Simulation summary

At the DFT-r2SCAN level, orthorhombic RhCuZn6 [Pmm2, #25] shows a reflectivity at 450 nm of 51 %, a reflectivity at 550 nm of 59 %, a reflectivity at 633 nm of 65 % and a reflectivity at 650 nm of 66 %. At the DFT-r2SCAN level, hexagonal Zr6PdSb2 [P-62m, #189] shows a stiffness matrix element C11 of 209 GPa, a stiffness matrix element C12 of 86.8 GPa, a stiffness matrix element C13 of 83.6 GPa, a stiffness matrix element C33 of 173 GPa and a stiffness matrix element C44 of 75.6 GPa. According to PET-OMat-S (machine-learned potential), trigonal Ca2LaS3 [P-3m1, #164] has a single-crystal elastic constant C44 of 49.76 GPa, a Voigt-Reuss-Hill Poisson ratio ν_VRH of 0.237, a longitudinal wave velocity of the polycrystalline aggregate of 5.618 km/s, a shear sound speed (polycrystalline) of 3.298 km/s and a θ_D^el of 377.3 K. At the r²SCAN with spin–orbit coupling level, electron transport in triclinic UH12C8O6 [P-1, #2] (remark: The electrons are so heavy that they may hop rather than move in bands, which the calculation assumes) shows a S (900 K, doping 1e+18 cm⁻³) of -798 uV/K, a S (900 K, doping 1e+19 cm⁻³) of -599 uV/K, a S (900 K, doping 1e+20 cm⁻³) of -400 uV/K and a S (900 K, doping 1e+21 cm⁻³) of -196 uV/K. At the r²SCAN+rVV10 level, Ba4In2Te2Se5 [P4/mbm] (at 600 K) shows a 50% thermal conductivity accumulation frequency of 29 cm-1 and a 90% thermal conductivity accumulation frequency of 71 cm-1. According to DFT-r2SCAN, LaPdZn2Si [Imm2] has a density of electronic states g(E) within roughly 0.2 eV on either side of the Fermi level of 0.469 states/eV per atom, a Drude plasma energy ħω_p averaged over directions of 4.777 eV and a ρ_0λ averaged over transport directions of 14.41 10⁻¹⁶ Ω m². According to DFT-HSE06, monoclinic Rb2WO4 [C2/m, #12] has a high-frequency relative permittivity of 2.49, a RI of 1.58, a birefringence magnitude of 0.012, a reflectance R (hν < E_g) of 0.050 and an electronic polarizability of 11.3 Å³ per formula unit. According to r²SCAN0, cubic antiperovskite Sr3GeO has a volume per atom of 25.5 Å³/atom. Experiment gives Sr3GeO (Pnma) a volume of 25.73 Å³/atom (diffraction). At the DFT-r2SCAN level, ScHfGaGe3 [Amm2] shows a Sc 3d partial density of states at the Fermi level per eV per Sc atom of 0.62, a Hf 5d partial density of states at the Fermi level per eV per Hf atom of 0.55, a Ga 4s partial density of states at the Fermi level per eV per Ga atom of 0.039, a Ga 4p partial density of states at the Fermi level per eV per Ga atom of 0.28, a Ge 4s partial density of states at the Fermi level per eV per Ge atom of 0.024 and a Ge 4p partial density of states at the Fermi level per eV per Ge atom of 0.20. At the DFT-HSE06 level, Sb on Te's site in Y6TeO12 [R-3] (remark: further charges may be stable) shows an ε(0/-) − E_v of 0.68 eV and an E_c − ε(0/-) of 4.07 eV. According to DFT-PBEsol, monoclinic KLaTi2O6 [C2/m, #12] (+2% uniaxial strain along [010]) has a strain-induced change in total energy of 3.056 meV per atom and a tension-positive uniaxial stress of 2.934 GPa. At the r²SCAN+rVV10 level, a rhombohedral ZrS2(0001) slab [R-3m, #166] (top layer S, then Zr, S and S) shows a cleavage energy of 19.3 meV/Å^2 and an isotropic surface stress f (tensile positive) of -0.1 N/m.